compound  symmetry  system  theory  remark  result  experiment
RhThP  No. 216  -  r²SCAN  -  theoretical E_gap 0.94 eV  -
YMg (111)/YAlO3 (110) contact, lattice match 3  -  -  r2SCAN+rVV10 with HSE06 band edges  this method failed a lab check: a barrier's change between two metals on one substrate  Schottky barrier height for electrons 2.69 eV; Schottky barrier height for holes 4.67 eV  -
AuPtRhLu  No. 47  -  HSE  -  mean atomic volume 16.9 A^3/atom  -
CsCeTe4  P4/nbm  -  r2SCAN+rVV10  -  E_hull 3 meV atom⁻¹; cohesive energy (E_coh) 3.68 eV/atom; mass per unit volume 5.63 g/cc; spin-orbit-corrected formation energy per atom -1.148 eV/atom  -
FeLaO4  No. 141  -  r2SCAN+U  -  number of electrons in occupied 5d states per La atom 1.1; band center ε_5d − E_VBM of occupied La states -3.53 eV; number of electrons in occupied 4f states per La atom 0.2; band center ε_4f − E_VBM of occupied La states -2.54 eV; number of electrons in occupied 3d states per Fe atom 5.7; band center ε_3d − E_VBM of occupied Fe states -5.45 eV  -
YPt2Ge  Pnma  (001) surface, 8.3 Å film  HSE  -  workfunction 3.71 eV  -
titanium monoboride  No. 62  -  optB88-vdW  -  mean atomic volume 10.7 A^3/atom  volume 10.67 Å³/atom (diffraction)
Y2Ti3O9  Pnma  -  r²SCAN  -  depth of the electron polaron state below the conduction band minimum 0.50 eV; self-trapping energy EST for electrons 0.07 eV  -